[LDA] orthorhombic cesium palladium platinum selenide Cs2Pd2PtSe4 (space group Fmmm) (remark: doubtful): hole eff. mass (directional harmonic avg.) = 1.613 m0
[PBE+D3(BJ)] Li5Bi (space group R32), neutral Li vacancy (next to 3 Bi and 9 Li), 24-atom cell, Bi-rich (remark: doubtful: it includes the strain energy of another functional's geometry): E_form = 0.38 eV
[G0W0 from r2SCAN (with r2SCAN's spin-orbit coupling added)] Rb2SnBi2 (space group Ibam): calculated min. direct gap (G0W0, incl. SOC) = 0.66 eV, calculated offset of the smallest direct gap above the band gap in G0W0 with SOC = 0.00 eV
[PBE] hexagonal Ag3Rh intermetallic (space group P-6m2) (remark: doubtful): spin polarisation near the Fermi level = -30.46 %, maximum local spin moment = 0.388 Bohr magnetons
[r2SCAN+U] orthorhombic manganese vanadium oxide MnV2O7 (space group Cmmm): atomic volume = 19.5 Å³/atom
[r2SCAN+rVV10] orthorhombic lithium copper sulfide LiCu3S2 (space group Ibam): atomic volume = 17.5 Å³/atom
[PBEsol] B3PN2 (space group Imm2): atomic volume = 7.6 Å³/atom
[HSE06] monoclinic ZrTe2Br2 (space group C2/m): calculated bandgap = 0.73 eV
[LDA] cubic Li3Au intermetallic (space group Fm-3m), -1.5% uniaxial deformation along [001]: atomic volume = 14.4 Å³/atom [expt.: unstrained Li3Au (Fm-3m): volume = 15.64 Å³/atom (diffraction)]
[LDA] Ga3AlO6 (space group R3), +2% biaxial strain in the (0001) plane: electron effective mass m* = 0.26 m0
[r2SCAN] tetragonal potassium barium tantalum oxide K2BaTa2O7 (space group I4/mmm): calculated bandgap = 2.58 eV
[r2SCAN+rVV10] rhombohedral cesium scandium bismuth telluride CsSc3Bi2Te2 (space group R-3m): calculated density = 6.31 g/cm^3, energy relative to the most stable decomposition products = 8 meV per atom, cohesive energy per atom = 4.10 eV per atom, electronic density of states at the Fermi level N(E_F) = 0.13 per eV per atom
[r2SCAN+rVV10] orthorhombic AgTe3I (space group Pmna): atomic volume = 34.1 Å³/atom [expt.: volume = 33.55 Å³/atom (diffraction)]
[the Hubbard-I limit (on PBEsol, with multiplets scaled to measurement)] cubic ytterbium rhodium hydride YbRhH3 (space group Pm-3m): f-ion oxidation state (Hubbard-I) = 2
[HSE06] trigonal cesium tin vanadium oxide CsSnVO4 (space group P3m1): calculated bandgap = 4.13 eV
[PET-OMat-S (machine-learned potential)] rocksaline MgMoN2, pressurized to 16 GPa: lattice thermal conductivity at room temperature, averaged over x, y and z = 78.49 W/m·K, lattice thermal conductivity perpendicular to the c axis at room temperature = 96.64 W/m·K, c-axis κ_lat at room temperature = 42.20 W/m·K, orientation-averaged phonon thermal conductivity at room temperature for isotopically pure material = 102.7 W/m·K